When CaZn₅ [No. 191] is calculated with r2SCAN, the frequency of the highest optical mode at q = 0 neglecting LO–TO splitting is 235 cm^-1, the frequency of the lowest-lying optical mode is 87 cm^-1 and the frequency ω for in-phase motion of calcium and its periodic copies is 172 cm^-1. We ran r²SCAN+rVV10 on NaInS₂ [No. 166] and found that its mass per unit volume is 4.07 g/cc, its energy above the convex hull of competing phases is -82 meV per atom and its cohesive energy per atom is 3.60 eV per atom. We ran r²SCAN+rVV10 on potassium tetraiodopalladate [No. 123] and found that its magnetic moment per atom is 0.00 μ_B/atom. When N substituting for O (site 1 of 6) in Ti5VO10 [Amm2] (10% N) is calculated with PBEsol, the lattice parameter along the a axis is 9.865 angstrom, the lattice constant b is 3.825 angstrom, the length of lattice vector c is 9.474 angstrom, the doped-site bond distance d_avg, averaged over the 4 nearest neighbours is 1.983 angstrom and the ΔV_atom/V_atom is -1.000 %. We ran SevenNet-0 (machine-learned potential) on tetragonal barium peroxide [No. 139] (-1.2% biaxial strain in the (001) plane) (remark: without LO-TO splitting) and found that its ω_max(Γ) is 862 cm^-1. Experimentally, unstrained BaO2 (I4/mmm) has a highest zone-centre phonon of 843 cm⁻¹ (powder, Raman). When silver tetracyanoborate [No. 215] is calculated with r2SCAN, the formation energy from the elements is 0.30 eV per atom. We ran PBEsol on SrZn₂Sb₂ [No. 164] and found that its average volume per atom is 26.5 Å3/atom. In experiments on it, the volume is 27.06 Å³/atom (diffraction). We ran r2SCAN on RbKSrWO₅ [No. 129] and found that its formation energy from the elements is -2.46 eV per atom. We ran r²SCAN+rVV10 on BaHfAs2 [P63/mmc] and found that its average volume per atom is 26.0 Å3/atom. When Hf₂Ge [No. 140] (+1.2% biaxial strain in the (001) plane) is calculated with BLYP, the strain energy E_s is 4.657 meV per atom and the mean biaxial stress (tension positive) is 2.989 GPa. We ran optB88-vdW on Rb₄I₃Br [No. 221] and found that its B_0 is 13 GPa. We ran PBE on Ca₂CO₂F₄ [No. 36] and found that its formation energy from the elements is -3.01 eV per atom. When NaScTi₂O₆ [No. 146] is calculated with HSE06, the calculated smallest direct band-gap energy E_g,dir is 5.03 eV, the mass per unit volume is 3.97 g/cc and the energy above the convex hull of competing phases is 28 meV per atom. When CdZnS₂ [No. 115] (-2.4% biaxial strain in the (001) plane) is calculated with PBE+D3(BJ), the lowest optical phonon frequency at Γ (imaginary shown as negative) is 60.86 cm^-1. When KAcO₂ [No. 166] is calculated with r2SCAN, the static k value is 16.6. We ran r2SCAN on BaCdO2 [Pnma] and found that its electronic part of the relative permittivity at the r²SCAN level is 4.65. When NaTlO2 [R-3m] (at 1.5 GPa) is calculated with PET-OMAD-S (machine-learned potential), the average κ_L at room temperature is 5.156 W m-1 K-1, the phonon thermal conductivity perpendicular to the c-axis at room temperature is 5.751 W m-1 K-1, the c-axis phonon thermal conductivity κ_ph at room temperature is 3.967 W m-1 K-1 and the average lattice thermal conductivity of the isotopically pure crystal at room temperature is 5.162 W m-1 K-1. We ran PET-OMat-S+D3(BJ) (machine-learned potential) on GaAl₄As₅ [No. 160] and found that its lowest optical phonon frequency at Γ (imaginary shown as negative) is 46.33 cm^-1. We ran PBE on β-B2O3 [Cmc21] and found that its calculated smallest direct band-gap energy E_g,dir is 8.62 eV. When beta-lithium aluminide is calculated with PBEsol, the formation energy from the elements is -0.17 eV per atom. As measured, it has a formation enthalpy of -0.282 eV/atom (298 K). We ran PBE+D3(BJ) on AlBAs₂ [No. 115] and found that its direction-averaged hole mass m_h (harmonic mean) is 0.222 m0. When Ag₂NiF₄ [No. 139] is calculated with r²SCAN+rVV10, the maximum local magnetic moment is 1.66 μB, the spontaneous magnetization is 0.00 T and the energy of the lowest non-ferromagnetic order relative to the ferromagnetic state is -91 meV per magnetic atom. We ran GFN1-xTB (tight binding) on a 2D sheet of ZrTiS₂Se₂ (+2% uniaxial strain along a shortest lattice vector) and found that its strain energy E_s is 2.246 meV per atom and its σ_2D (uniaxial, tensile positive) is 0.888 N/m. We ran r²SCAN+rVV10 on Rb2CaSnPo4 [I-42m] and found that its G is 8.7 GPa and its Young's modulus E is 22.3 GPa. When Sc₂Pt [No. 140] is calculated with r2SCAN, the formation energy from the elements is -0.94 eV per atom. When rock-salt cesium chloride is calculated with PET-OMAD-S (machine-learned potential), the average volume per atom is 40.9 Å3/atom. Experimentally, it has a volume of 43.24 Å³/atom (diffraction). We ran r2SCAN on LiV₂Cl₆ [No. 58] and found that its maximum local magnetic moment is 2.13 μB, its spontaneous magnetization is 0.32 T, its abs(P(E_F)) is 100 % and its energy of the lowest non-ferromagnetic order relative to the ferromagnetic state is 14 meV per magnetic atom. When BaAlGeH [No. 156] is calculated with MS2, the average volume per atom is 21.3 Å3/atom. Measurements on BaAlGeH (P3m1) find a volume of 21.32 Å³/atom (300 K, diffraction). When rutile GeO2 [P42/mnm] (started as Pnnm) is calculated with PBEsol on HSE06 bands with spin–orbit coupling, the direction-averaged μ_e at room temperature is 398.5 cm2/V·s, the electron mobility in the ab plane at room temperature is 349.3 cm2/V·s and the μ_e,∥c (300 K) is 496.8 cm2/V·s. We ran SevenNet-0 (machine-learned potential) on L11 PtCu [No. 166] (+3% uniaxial strain along [0001]) (remark: without LO-TO splitting) and found that its ω_max(Γ) is 211 cm^-1. We ran r2SCAN on MgScS₂ [No. 164] and found that its B_0 is 90 GPa. We ran r²SCAN+rVV10 on PbHg₂I₆ [No. 1] and found that its magnetic moment per atom is 0.00 μ_B/atom.